| compound | space group | system | experimental value | theory | mean atomic volume [Å³/atom] |
|---|---|---|---|---|---|
| AlSb | F-43m | (110) in-plane biaxial strain of -3% | unstrained AlSb (F-43m): volume 28.86 Å³/atom (diffraction) | PBE+D3 | 28.6 |
| Y(OH)F2·H2O | Pbcm | - | - | r2SCAN+rVV10 | 9.6 |
| calcite-type GaBO3 | R-3c | - | volume 8.53 Å³/atom (100 K, diffraction) | PET-OMAD-S (machine-learned potential) | 8.6 |
| Be | P6_3/mmc | - | volume 8.11 Å³/atom (diffraction) | PET-OMAD-S (machine-learned potential) | 7.8 |
| rock-salt NbC | Fm-3m | - | volume 11.16 Å³/atom (diffraction) | DFT (r2SCAN) | 11.3 |
| TaKRb2Se4 | P-1 | - | - | DFT (r2SCAN) | 38.1 |
| Sn7Ru3 | Im-3m | - | volume 20.46 Å³/atom (293 K, diffraction) | DFT (r2SCAN) | 20.8 |
| MgCu2GeTe4 | Pmn2_1 | - | - | r2SCAN+rVV10 | 28.0 |